Na$_4$MnN$_3$ in C2/c by HSE06 => calculated band-gap energy 3.00 eV
C9H10AgNO2 in P21 by HSE06 => calculated band-gap energy 4.80 eV
Cs$_2$ThPuS$_4$ in P2/m by HSE06 => calculated band-gap energy 0.00 eV
FrLiHgTe$_2$ in I$\bar{4}$m2 by DD-r2SCANH => calculated band-gap energy 1.71 eV
C$_5$H$_{12}$N$_2$S in P2$_1$/c by GW (G₀W₀@PBEsol) => calculated band-gap energy 6.44 eV
Tb3Ru2Ge3 in Cmcm by r²SCAN (remark: 4f levels left out) => calculated band-gap energy 0.00 eV
RbLiTlF$_5$ in C2/c by HSE06 => calculated band-gap energy 5.20 eV
NaGaTe2 in I-42d by r2SCAN+rVV10 => calculated band-gap energy 1.97 eV
ordered Mg$_{0.5}$Zn$_{0.5}$S$_{0.75}$Te$_{0.25}$ in R3m, (0001) in-plane biaxial strain of +0.75% by PBEsol+D3(BJ) => calculated band-gap energy 0.26 eV
BaSn$_3$Te$_4$ in Cmmm by HSE06 => calculated band-gap energy 0.62 eV
GeO2 in C2221 by N12-SX => calculated band-gap energy 5.59 eV [experiment: GeO2 (rutile, P42/mnm): band gap = 4.6 eV (single crystal, spectroscopic ellipsometry)]
SrAg2SiSe2S2 in C2 by r²SCAN => calculated band-gap energy 0.89 eV
(11$\bar{2}$0) KZnP surface in P6$_3$/mmc, t$_{film}$ = 8.1 Å by HSE06 => calculated band-gap energy 2.07 eV
MnIn in P4/mmm by HSE06 => calculated band-gap energy 0.00 eV
CoCrF$_6$ in P$\bar{1}$ by r2SCAN+U => calculated band-gap energy 0.99 eV
RbSrUBr$_6$ in P$\bar{3}$1c by HSE06 => calculated band-gap energy 3.29 eV
Ni$_4$Rh$_7$Ir in P$\bar{1}$ by HSE06 => calculated band-gap energy 0.00 eV
CsSn2Br5 in I4/mcm, +1.5% uniaxial strain along [110] by HSE06 => calculated band-gap energy 3.18 eV [experiment: unstrained CsSn2Br5 (I4/mcm): optical gap = 3.3 eV (powder, diffuse reflectance)]
CrO$_2$Cl$_2$ in P2$_1$ by HSE06 => calculated band-gap energy 3.46 eV
Cs2FeVS4 in Fddd by HSE06 => calculated band-gap energy 1.96 eV
Ti5NbFe4 in P4/mmm by r²SCAN => calculated band-gap energy 0.00 eV
α-K$_2$Cr$_2$O$_7$ by HSE06 => calculated band-gap energy 4.26 eV
(110) Pb$_4$GeTe$_5$ surface in I4, t$_{film}$ = 21.3 Å by HSEsol => calculated band-gap energy 1.37 eV
ordered Cs$_{1.5}$Rb$_{0.5}$MoS$_4$ in P$\bar{3}$m1 by r2SCAN+rVV10 => calculated band-gap energy 2.02 eV
Ag3CuSi2Te6 in P1 by HSE06 => calculated band-gap energy 0.93 eV
Tl$_3$YSc$_2$Se$_6$ in C2/m by HSE06 => calculated band-gap energy 1.27 eV
K$_3$Ta$_2$AsS$_{11}$ in Cc, geometry optimized with r2SCAN by PBEsol with its own U and V => calculated band-gap energy 1.92 eV [experiment: optical gap = 2.21 eV (powder, electronic absorption spectroscopy)]
AuInGa in F-43m by r²SCAN => calculated band-gap energy 0.00 eV
Cd$_6$S$_2$Te$_3$Se in Cm by B3LYP => calculated band-gap energy 1.25 eV
In$_2$CTe in I$\bar{4}$2d by HSE06 => calculated band-gap energy 1.06 eV
Cu$_3$NbSe$_2$Te$_2$ in Cmm2 by HSE06 => calculated band-gap energy 1.67 eV
beta-NaCaAlF$_6$ by r²SCAN => calculated band-gap energy 8.17 eV